Formula  Symmetry  Case  expt.  Method  Remark  E_form [eV per atom]
RuAg2BaF8  P2/m  -  -  r2SCAN  -  -2.27
Ni5MgBaP2  P4/mmm  -  -  PBEsol  -  -0.57
NiPdCaP2  I-4m2  -  -  r2SCAN  -  -0.88
Li2RbCsI4  Imm2  -  -  vdW-DF  -  -1.90
BiIn4As2Sb  P-4m2  -  -  WC  doubtful: it includes the strain energy of another functional's geometry  -0.07
ScNiCr2O6  R3  -  -  r2SCAN  not the ground state  -2.41
PdCr3  Pm-3n  -  -  r2SCAN  -  0.47
RhRu2Sc3  P-3m1  -  -  PET-OMAD-S (machine-learned potential)  -  -0.70
TiRhAu2  P4/nmm  -  -  r2SCAN  -  -0.50
Hf0.1Zr0.9S3  P21/m  substitutionally disordered alloy  -  r2SCAN+rVV10  -  -1.43
Sn4Pd  P4/nbm  -  Sn4Pd (Ccce): formation enthalpy = -135 kJ/mol, or -0.2798 eV/atom  PET-OMAD-S (machine-learned potential)  -  -0.30
HfTiZr4Sn4  P4/m  -  -  r2SCAN  -  -0.50
Mn2N  P42/mnm  -  -  PBEsol  -  -0.41
K2NaLiI4  Imma  -  -  r2SCAN+rVV10  -  -1.53
HfAu2MgO4  C2/c  -  -  r2SCAN  -  -2.15
MgBaTe2O7  Ama2  -  -  r2SCAN  -  -1.96
AuSrBaSi3  Fmmm  -  -  r2SCAN  -  -0.67
InHgCuTe3  C2221  -  -  r2SCAN  -  -0.31
In2Au3Zr2  R-3m  -  -  r2SCAN  -  -0.41
D022 Pt3Ta  -  -  -  r2SCAN  -  -0.76
CeTl2Sn  P4/mmm  -  -  r2SCAN  -  -0.44
Ni4TaZrTe6  Pm  -  -  OFR2  doubtful: it includes the strain energy of another functional's geometry  -0.47
Rh3Ru  I4/mmm  -  -  r2SCAN+D3(BJ)-ATM  -  0.03
SnRb2IBr5  I4mm  -  -  r2SCAN+rVV10  -  -1.32
CoNiSi2  P4mm  -  -  AM05  -  -0.60
C2H6N4O2  P21/c  -  -  LDA  doubtful: it includes the strain energy of another functional's geometry  -0.63
GaNaBr3  P21/m  -  -  r2SCAN+rVV10  -  -1.26
In2B2As3Sb  Fmm2  -  -  BEEF-vdW  doubtful: it includes the strain energy of another functional's geometry  0.29
Ga2ZnLu9  Cmmm  -  -  WC  doubtful: it includes the strain energy of another functional's geometry  -0.24
CrCo3O8  Cc  -  -  r2SCAN+U  -  -1.10
Cu2Zr2Sc  I4/mmm  -  -  PBEsol  -  -0.17
Hf4CoAg  P4/mmm  -  -  r2SCAN  -  -0.17